* orthorhombic ScNi5P2 (Immm): PBEsol+DMFT at 600 K with a fixed double counting magnetic ions' share of the states at the poorer edge of the gap by DMFT, taken as 0 if there is no gap or a wide band sets it 0.00 %, electronic heat capacity coefficient by DMFT 20.8 mJ/(mol K²)
* FeB-type YNi: r²SCAN energy above hull 0.0 meV/atom, cohesive energy 4.76 eV/atom, states at Fermi level 0.70 per eV per atom, unenhanced Sommerfeld coefficient 3.30 mJ/(mol K²), density 6.10 g/cm³
* Hf3Mo2Se9Te (P3m1): PBEsol+DMFT electronic heat capacity coefficient γ 5.79 mJ/(mol K²)
* inverse spinel MgGa2O4 (Imma): harmonic phonons in HSE06 (as a correction to r2SCAN's) vibrational entropy at 298 K by HSE06 106.4 J/(mol K), harmonic heat capacity at 298 K by HSE06 126.7 J/(mol K), ratio of the lowest phonon gap's upper edge to its lower (1 if there is no gap) by HSE06 1, highest phonon at Γ without the LO shift by HSE06 741 cm⁻¹, most imaginary phonon (negative, or 0 if there is none) by HSE06 0 cm⁻¹, lowest optical phonon at Γ (negative if imaginary) by HSE06 146 cm⁻¹ [measured: MgGa2O4 (alloy, Fd-3m): highest zone-centre phonon 752.2 cm⁻¹ (Raman)]
* tetragonal CaScAg2 (P4/mmm): r²SCAN energy above hull 21 meV/atom, cohesive energy 3.23 eV/atom, states at Fermi level 0.76 per eV per atom, unenhanced Sommerfeld coefficient 7.16 mJ/(mol K²), density 5.59 g/cm³
* a-Fe60Ni20B20: r²SCAN (remark: a learned potential made the glass) vibrational entropy at 300 K 3.07 k_B per atom, zero-point energy 48.3 meV/atom
* OsPtP4 (P21), element: Pt: harmonic phonons in HSE06 (as a correction to r2SCAN's) ratio of the lowest phonon gap's upper edge to its lower (1 if there is no gap) by HSE06 1.16, zero-point energy by HSE06 57.3 meV per atom, vibrational entropy at 298 K by HSE06 122.4 J/(mol K), harmonic heat capacity at 298 K by HSE06 122.4 J/(mol K), mean frequency of Pt's vibrations by HSE06 154 cm⁻¹, mean force constant of Pt by HSE06 316 N/m
* cubic Li2AgSn (F-43m): r²SCAN energy above hull 0.0 meV/atom, cohesive energy 2.69 eV/atom, states at Fermi level 0.26 per eV per atom, unenhanced Sommerfeld coefficient 2.44 mJ/(mol K²), density 5.70 g/cm³, formation energy with spin-orbit coupling -0.374 eV/atom
* tetragonal IrPtGa2 (P4/mmm): r²SCAN energy above hull 89 meV/atom, cohesive energy 5.11 eV/atom, states at Fermi level 0.25 per eV per atom, unenhanced Sommerfeld coefficient 2.36 mJ/(mol K²), density 15.22 g/cm³, formation energy with spin-orbit coupling -0.452 eV/atom
* Ce3Sn (Pm-3m): r²SCAN energy above hull 0.0 meV/atom, cohesive energy 4.32 eV/atom, states at Fermi level 1.44 per eV per atom, unenhanced Sommerfeld coefficient 13.56 mJ/(mol K²), density 7.73 g/cm³, formation energy with spin-orbit coupling -0.516 eV/atom [measured: Sommerfeld coefficient 664 mJ/(mol K²) (the magnetic part of C/T, at 0.4 K, from the heat capacity, on a polycrystal)]
* hexagonal ThNi2Ir3 (P6/mmm): r2SCAN, harmonic ratio of the lowest phonon gap's upper edge to its lower (1 if there is no gap) by r2SCAN 1.22, zero-point energy by r2SCAN 27.8 meV per atom, vibrational entropy at 298 K by r2SCAN 222.6 J/(mol K)
* ZrPdZnIn (F-43m): r²SCAN energy above hull 45 meV/atom, cohesive energy 3.93 eV/atom, states at Fermi level 0.34 per eV per atom, unenhanced Sommerfeld coefficient 3.16 mJ/(mol K²), density 8.83 g/cm³
* monoclinic ordered Zr0.5Ti0.5Te2 (P2/m), -1% uniaxial strain along [001]: PBEsol+DMFT electronic heat capacity coefficient γ 2.700 mJ/(mol K²)
* double perovskite Ca2NiWO6: r2SCAN+U vibrational entropy (50 K) 10 J/(mol K), vibrational entropy (100 K) 44 J/(mol K), vibrational entropy (200 K) 125 J/(mol K), vibrational entropy (298 K) 195 J/(mol K), vibrational entropy (600 K) 346 J/(mol K), vibrational entropy (1000 K) 467 J/(mol K)
* tetragonal ZrCoCu2 (I4/mmm): r²SCAN energy above hull 135 meV/atom, cohesive energy 4.63 eV/atom, states at Fermi level 0.37 per eV per atom, unenhanced Sommerfeld coefficient 3.48 mJ/(mol K²), density 8.56 g/cm³
* melt-quenched amorphous Si0.73Mg0.27O0.342N0.925: r2SCAN+rVV10 (remark: a learned potential made the glass) vibrational entropy at 300 K 1.44 k_B per atom, zero-point energy 102 meV/atom
* tetragonal MgNbPd2 (P4/mmm): r²SCAN energy above hull 40 meV/atom, cohesive energy 4.57 eV/atom, states at Fermi level 0.45 per eV per atom, unenhanced Sommerfeld coefficient 4.28 mJ/(mol K²), density 8.66 g/cm³
* tetragonal Mg2RuAl (P4mm): r²SCAN energy above hull 87 meV/atom, cohesive energy 3.60 eV/atom, states at Fermi level 0.32 per eV per atom, unenhanced Sommerfeld coefficient 3.04 mJ/(mol K²), density 4.29 g/cm³
* orthorhombic Li6CdIn (Amm2): r²SCAN energy above hull 13 meV/atom, cohesive energy 1.84 eV/atom, states at Fermi level 0.30 per eV per atom, unenhanced Sommerfeld coefficient 5.60 mJ/(mol K²), density 3.05 g/cm³
* Pd5Al co-doped with Pt (6 of 20 Pd sites) and Ga (1 of 4 Al sites): r²SCAN volume change on forming from the elements -3.93 %, heat of formation -0.4578 eV/atom, energy above competing phases -0.0086 eV/atom
* orthorhombic SiSe (Cmc21): r2SCAN+rVV10 isochoric heat capacity (50 K) 14.4 J/(mol K), isochoric heat capacity (100 K) 24.8 J/(mol K), isochoric heat capacity (200 K) 37.2 J/(mol K), isochoric heat capacity (298 K) 43.0 J/(mol K), isochoric heat capacity (600 K) 48.0 J/(mol K), isochoric heat capacity (1000 K) 49.2 J/(mol K)
* cubic Pd3Ga7 (Im-3m): r²SCAN energy above hull 0.0 meV/atom, cohesive energy 3.64 eV/atom, states at Fermi level 0.20 per eV per atom, unenhanced Sommerfeld coefficient 4.8 mJ/(mol K²), density 7.92 g/cm³
* hexagonal CoRu7 (P-6m2): r²SCAN isochoric heat capacity (50 K) 30.4 J/(mol K), isochoric heat capacity (100 K) 108.0 J/(mol K), isochoric heat capacity (200 K) 168.8 J/(mol K), isochoric heat capacity (298 K) 184.8 J/(mol K), isochoric heat capacity (600 K) 196.0 J/(mol K), isochoric heat capacity (1000 K) 198.4 J/(mol K)
* triclinic MnVO(PO4) (P-1): r2SCAN+U vibrational entropy (50 K) 5.6 J/(mol K), vibrational entropy (100 K) 26.4 J/(mol K), vibrational entropy (200 K) 80.0 J/(mol K), vibrational entropy (298 K) 128.0 J/(mol K), vibrational entropy (600 K) 238.4 J/(mol K), vibrational entropy (1000 K) 332.8 J/(mol K)
* hexagonal LaNi2Au3 (P6/mmm): r²SCAN energy above hull 130 meV/atom, cohesive energy 4.30 eV/atom, states at Fermi level 0.30 per eV per atom, unenhanced Sommerfeld coefficient 4.20 mJ/(mol K²), density 12.95 g/cm³, formation energy with spin-orbit coupling -0.418 eV/atom
* Cu6Sn5 in which silver replaces 3 of 12 copper atoms: r²SCAN volume change on forming from the elements -3.66 %, heat of formation -0.00826 eV/atom, energy above competing phases 0.036 eV/atom
* tetragonal CaMg4In2 (P42/mnm): r²SCAN energy above hull 22 meV/atom, cohesive energy 2.19 eV/atom, states at Fermi level 0.38 per eV per atom, unenhanced Sommerfeld coefficient 6.37 mJ/(mol K²), density 3.46 g/cm³
* ZnCoF6 (R-3): r2SCAN+U isochoric heat capacity (50 K) 25.6 J/(mol K), isochoric heat capacity (100 K) 71.2 J/(mol K), isochoric heat capacity (200 K) 132.0 J/(mol K), isochoric heat capacity (298 K) 160.8 J/(mol K), isochoric heat capacity (600 K) 188.0 J/(mol K), isochoric heat capacity (1000 K) 195.2 J/(mol K)
* cubic TiTaMnIr (F-43m): PBEsol+DMFT electronic heat capacity coefficient γ 19.820 mJ/(mol K²)
* tetragonal TiFe3Ni12 (P4/mmm): r²SCAN energy above hull 17 meV/atom, cohesive energy 4.85 eV/atom, states at Fermi level 0.59 per eV per atom, unenhanced Sommerfeld coefficient 22.4 mJ/(mol K²), density 8.67 g/cm³
* tetragonal Li3Pt2Si (I41/amd): r²SCAN energy above hull 1 meV/atom, cohesive energy 4.20 eV/atom, states at Fermi level 0.25 per eV per atom, unenhanced Sommerfeld coefficient 3.60 mJ/(mol K²), density 9.35 g/cm³, formation energy with spin-orbit coupling -0.720 eV/atom
* juangodoyite Na2Cu(CO3)2: r²SCAN vibrational entropy (50 K) 16 J/(mol K), vibrational entropy (100 K) 59 J/(mol K), vibrational entropy (200 K) 144 J/(mol K), vibrational entropy (298 K) 210 J/(mol K), vibrational entropy (600 K) 354 J/(mol K), vibrational entropy (1000 K) 480 J/(mol K)